{"compound": "Li2Tm3PS4", "space_group": "R-3m, No. 166", "method": "r²SCAN", "remark": "4f moments left out", "magnetic moment per atom [μB per atom]": 0.00}
{"compound": "intermetallic NiCu2", "space_group": "I4/mmm, No. 139", "system": "(001) plane strained biaxially by +0.8%", "method": "GGA-PBE", "frequency of the lowest Γ-point optical mode (negative values denote imaginary frequencies) [cm⁻¹]": 157.2}
{"compound": "gadolinium rhenium iodide Gd2Re2I", "space_group": "P6_3/mmc, No. 194", "method": "r2SCAN+rVV10", "mean atomic volume [Å³/atom]": 26.2}
{"compound": "Bi2Te3 (bismuth telluride)", "space_group": "R3m, No. 160", "method": "HSE06+D3", "mean atomic volume [Å³/atom]": 32.8, "measured": "Bi2Te3 (R-3m): volume 33.95 Å³/atom (diffraction)"}
{"compound": "yttrium platinum silicide YPtSi", "space_group": "Pnma, No. 62", "method": "GGA-PBE", "ρ [g/cm3]": 9.18, "energy relative to the most stable decomposition products [meV per atom]": 7, "cohesive energy [eV atom⁻¹]": 5.97, "N(EF) [per eV per atom]": 0.45}
{"compound": "Na3VS4", "space_group": "I-43m", "method": "r2SCAN+rVV10", "ρ [g/cm3]": 2.43, "energy relative to the most stable decomposition products [meV per atom]": 31, "cohesive energy [eV atom⁻¹]": 3.79}
{"compound": "RbIF2", "space_group": "Pa-3, No. 205", "method": "HSE", "calculated band gap [eV]": 4.73}
{"compound": "yttrium lutetium chloride YLuCl6", "space_group": "C2, No. 5", "system": "+0.5% [100] uniaxial strain", "method": "PBE+D3(BJ)", "frequency of the lowest Γ-point optical mode (negative values denote imaginary frequencies) [cm⁻¹]": 48.92}
{"compound": "Ag2PdCl4 (silver tetrachloropalladate)", "space_group": "P4/mmm, No. 123", "method": "r²SCAN", "remark": "without LO-TO splitting", "maximum zone-center phonon frequency (no LO-TO splitting) [cm⁻¹]": 336}
{"compound": "SrH2", "space_group": "I4/mmm", "method": "HSE", "enthalpy of formation [eV atom⁻¹]": -0.40, "measured": "SrH2 (Pnma): formation enthalpy -43 kcal/mol, or -0.622 eV/atom (298 K)"}
{"compound": "CaAl2Se4", "space_group": "Fd-3m", "method": "r²SCAN", "ρ [g/cm3]": 3.95, "cohesive energy [eV atom⁻¹]": 3.97}
{"compound": "intermetallic AlCu", "space_group": "P4/nmm, No. 129", "method": "EAM (force field)", "remark": "doubtful: it relaxed to a cell whose proportions differ from the given one's by over 8%", "mean atomic volume [Å³/atom]": 14.5, "measured": "AlCu (C2/m): volume 14.03 Å³/atom (diffraction)"}
{"compound": "rhenium iron boride ReFe3B2", "space_group": "P6/mmm, No. 191", "method": "GGA-PBE", "magnetic moment per atom [μB per atom]": 0.00}
{"compound": "Ga2Te3", "space_group": "Cc", "method": "HSE", "calculated band gap [eV]": 1.36, "measured": "Ga2Te3 (sphalerite type, F-43m): band gap 1.1 eV"}
{"compound": "BeH2 (beryllium hydride)", "space_group": "P4_2/mnm, No. 136", "method": "GGA-PBEsol", "frequency of the lowest Γ-point optical mode (negative values denote imaginary frequencies) [cm⁻¹]": 248.4}
{"compound": "4H-zinc selenide", "system": "(0001) plane strained biaxially by +3.6%", "method": "SevenNet-0 (machine-learned potential)", "E(ε) − E(0) [meV per atom]": 19.73, "average in-plane stress (tensile positive) [GPa]": 3.530}
{"compound": "rhodium platinum boride Rh2Pt6B", "space_group": "Fm-3m, No. 225", "method": "r²SCAN", "ρ [g/cm3]": 17.78, "energy relative to the most stable decomposition products [meV per atom]": 102, "cohesive energy [eV atom⁻¹]": 5.70, "N(EF) [per eV per atom]": 1.18}
{"compound": "Ba2Sr", "space_group": "Cmmm", "method": "PBEsol with the coupling to phonons", "linear specific heat coefficient [mJ/(mol K²)]": 10.65}
{"compound": "potassium aluminum germanide KAl2Ge2", "space_group": "Pnma, No. 62", "method": "r²SCAN", "ρ [g/cm3]": 3.35, "cohesive energy [eV atom⁻¹]": 3.31, "N(EF) [per eV per atom]": 0.32}
{"compound": "AgBr (silver bromide)", "space_group": "R-3m, No. 166", "method": "vdW-DF-cx", "magnetic moment per atom [μB per atom]": 0.00}
{"compound": "RaHgPo2", "space_group": "I4/mcm, No. 140", "method": "r2SCAN+rVV10", "ρ [g/cm3]": 9.48, "cohesive energy [eV atom⁻¹]": 2.72}
{"compound": "cadmium indium aluminum oxide CdInAlO4", "space_group": "R3m, No. 160", "method": "mBJ", "calculated band gap [eV]": 2.73}
{"compound": "barium platinum hydride BaPtH4", "space_group": "C2/c, No. 15", "method": "r2SCAN+rVV10", "ρ [g/cm3]": 6.72, "energy relative to the most stable decomposition products [meV per atom]": -39, "cohesive energy [eV atom⁻¹]": 3.60}
{"compound": "sodium mercury iodide Na2HgI4", "space_group": "P-42m, No. 111", "method": "PET-OMat-S+D3(BJ) (machine-learned potential)", "remark": "doubtful: it relaxed to a cell whose proportions differ from the given one's by over 8%", "mean atomic volume [Å³/atom]": 39.2}